Computed values

compound, symmetry, system, expt., functional, volume per atom [Å3/atom]
CsRb3Pb4Br12, Pm, -, -, PBEsol, 35.2
alpha-V2O5, -, -1.5% biaxial strain parallel to (100), unstrained V2O5 (Pmmn): volume 12.91 Å³/atom (diffraction), PBEsol, 12.4
MgS, F-43m, -, MgS (Fm-3m): volume 17.61 Å³/atom (diffraction), HSE06+D3, 21.9
alpha-Li2O, -, -, volume 8.19 Å³/atom (diffraction), r²SCAN, 8.0
TiGe, Cmcm, -, -, MACE-MPA-0 (machine-learned potential), 16.0
tetragonal CaNiO2, "P4/mmm, no. 123", pressure: 8 GPa, -, PBEsol, 10.6
cubic Ir3Ge7, "Im-3m, no. 229", -, -, r²SCAN, 16.5
Ni2RhGa, I-4m2, -, -, r²SCAN, 12.2